Computed values

GaIn3 (Imm2) by DFT-r2SCAN => occupation n_4p per Ga atom 1.8, E_F-referenced center of mass of the occupied Ga 4p partial DOS -3.60 eV
GaAuSc2 (Fm-3m), neutral Ga vacancy by DFT-r2SCAN => net moment change per monovacancy (ΔM_vac) 0.00 μB
RbCO2F (P21/m) by DFT-r2SCAN => ⟨q_Bader⟩(Rb) 0.92 e, ⟨q_Bader⟩(C) 2.35 e, ⟨q_Bader⟩(O) -1.30 e, ⟨q_Bader⟩(F) -0.67 e
BaSb2Se4 (P21/c), interstitial H by r2SCAN+rVV10 with HSE06 band edges => zero-phonon line for electron capture in charge state 0 1.00 eV, lattice reorganization energy λ (e⁻ capture, initial q = 0) 0.33 eV, average phonon energy for electron capture in charge state 0 49 meV, classical barrier for nonradiative electron capture in the 0 charge state 0.34 eV, PL peak position for radiative electron capture by the 0 charge state 0.67 eV, luminescence band width at 300 K for capture of an electron by the defect with charge 0 0.35 eV
RuBaO3 (P3m1) by DFT-r2SCAN => V/N 15 Å³ per atom [experiment: RuBaO3 (R-3m): volume = 13.78 Å³/atom (diffraction)]
orthorhombic AlGdO3 by HSE06, on the structure from r2SCAN+U, of the electrons alone, at long wavelengths => Δn 0.029
NiIrFeNb (Pmmm), under biaxial strain of -4.5% in the (001) plane, other dimensions fixed by PBEsol+DMFT => largest persistent d-electron local moment in the paramagnet 0.601 μB, max. instantaneous d moment 1.818 μB, mass enhancement m*/m 1.647
alpha-Ti (P63/mmc) by r2SCAN+rVV10 => V/N 17 Å³ per atom [experiment: volume = 17.66 Å³/atom (diffraction)]
ZrHfO4 (Pc), Al-Y pair (Al_{Zr}–Y_{Hf}), ordered alloy by PBE0 (remark: the host may rearrange around Al_Zr–Y_Hf(+1)) => donor level (1+/0) above E_v 0.91 eV
beta-K2SO4-type Ba2SiO4 by DFT-r2SCAN => per-axis u_rms of O at T = 0 K 6.5 pm, per-axis u_rms of O at T = 300 K 11.4 pm, per-axis u_rms of Si at T = 0 K 4.2 pm, per-axis u_rms of Si at T = 300 K 7.4 pm, per-axis u_rms of Ba at T = 0 K 3.8 pm, per-axis u_rms of Ba at T = 300 K 9.3 pm
MgSi(P1−xAsx)2 (x = 0.6335) (I-42d), configurationally random alloy by DFT-r2SCAN => V/N 22 Å³ per atom
CuMgSnS4 (Imma) by DFT-r2SCAN => calculated energy band gap 0.0 eV
SnRhPd2 (P4/mmm) by DFT-r2SCAN => Drude plasma energy ħΩ_p 4.37 eV, √⟨v_F²⟩ 3.26 ×10⁵ m/s, interconnect figure of merit ρλ 9.54 ×10⁻¹⁶ Ω m², lowest free-carrier plasma energy 3.83 eV, largest intraband plasma frequency 4.61 eV, ρλ along the most favorable axis 9.07 ×10⁻¹⁶ Ω m²
Mn2P (I4/mcm) by BLYP => formation energy -0.1 eV atom⁻¹
BaIr2Cu (R3m), -3.6% biaxial strain in the (0001) plane by DFT-HSE06 => lowest optical phonon frequency at Γ (imaginary shown as negative) 59.88 cm-1
Cu2BeGeTe4 (I-4) by r2SCAN+rVV10 and r2SCAN => largest squared electromechanical coupling factor for thickness-shear vibration 0.2 %, maximum effective transverse piezoelectric stress constant of a clamped thin film 0.12 C m⁻², highest piezoelectric harvester figure of merit 0.1 GPa
Rh3Te4 (P63/mmc) by DFT-r2SCAN => median-to-maximum ratio of the plasma frequencies along the three principal axes 0.61, solar-weighted absorptance of a planar surface 38 %, −ε′/ε″ (1064 nm) 0.28, reflectivity at 1064 nm 71 %, reflectance contrast between polarisations at 1064 nm 3 points
ThO2(110) [Fm-3m]/SrF2(110) [Fm-3m] interface, coincidence cell 2 by r2SCAN+rVV10 with HSE06 band edges => barrier height for holes going from ThO2 to SrF2 3.07 eV, barrier height for electrons going from SrF2 to ThO2 0.0280 eV
CrAg3Te4 (Ima2) by DFT-PBEsol => formation energy 0.1 eV atom⁻¹
ZnCa2O3 (Cmc21), Zn interstitial by DFT-HSE06 (remark: further charges may be stable) => double donor level (2+/1+) above E_v 2.94 eV, double donor level (2+/1+) below E_c 1.13 eV, donor level (1+/0) above E_v 3.21 eV, donor level (1+/0) below E_c 0.86 eV
AgZn2AlSe4 (I-42m) by DFT (LDA) => directionally averaged hole effective mass (harmonic mean) 0.248 mₑ
Sr2Sn (Pnma), temperature: 300, carriers: electrons, doping: 19 by DFT-r2SCAN => best-to-worst-axis S²σ ratio at 300 K from AMSET, at the electron concentration that maximizes the best-axis S²σ 3.9, peak n-type ZT at 300 K with an assumed lattice thermal conductivity 0.29, electron deformation potential 2.3 eV, clamped-ion permittivity ε_∞ used for AMSET transport calculations 13.4, total (electronic + ionic) dielectric constant passed to AMSET 23.7
La6Ge2SeS3 (C2/m) by r2SCAN+rVV10 => d_NN(La–Ge) 2.97 angstrom, d_NN(La–S) 2.98 angstrom, d_NN(La–Se) 3.07 angstrom
CoSb2O4 (P42/m) by r2SCAN+U shifted to the HSE06 gap => refractive index at 589 nm (E ⊥ c) 2.20, n (E ∥ c, λ = 589 nm) 2.25
Lu3Ca3As2PS3 (Cm) by DFT-r2SCAN => formation energy -2.0 eV atom⁻¹
PdGeTe3 (C2/m) by r2SCAN+rVV10 => B/G ratio 1.81, longitudinal wave speed c_L 2.63 km s⁻¹, transverse sound velocity 1.48 km s⁻¹, average sound speed v_avg 1.65 km s⁻¹, Debye temperature (Θ_D) 158 K, minimum lattice thermal conductivity 0.32 W/(m·K)
Li3Rb2Br5 (C2/m) by r2SCAN+rVV10 => ⟨q_Bader⟩(Rb) 0.84 e, ⟨q_Bader⟩(Li) 0.90 e, ⟨q_Bader⟩(Br) -0.88 e
Li4SeO5 (C2/c) by DFT-r2SCAN => convex hull distance ΔE_hull 0.0 meV per atom, cohesive energy per atom 4.04 eV atom⁻¹, density ρ 3.23 g/cc
kröhnkite (Na2Cu(SO4)2·2H2O) by DFT-r2SCAN => m(Cu) 0.73 μB
InIrTi (C2/m) by DFT-r2SCAN => electric field gradient V_zz at Ti 2.05 ×10²¹ V/m², asymmetry parameter η of the Ti EFG tensor 0.11, absolute value of eQV_zz/h at the titanium nucleus 12.3 MHz, highest NQR transition frequency for Ti 2.62 MHz, electric field gradient V_zz at In -12.3 ×10²¹ V/m², asymmetry parameter η of the In EFG tensor 0.28
I-42d CdSnP2(101) on I-42d AgInS2(101), fit 2 by r2SCAN+rVV10 with dielectric-dependent hybrid r2SCAN band edges (remark: this method missed its lab check) => barrier height for holes going from CdSnP2 to AgInS2 0.62 eV, barrier height for electrons going from AgInS2 to CdSnP2 0.15 eV
FeTi6Te2 (P-62m) by DFT-r2SCAN => L* 77, a* 3, CIELAB yellow-blue coordinate b* -1, chroma in the CIE L*a*b* colour space 3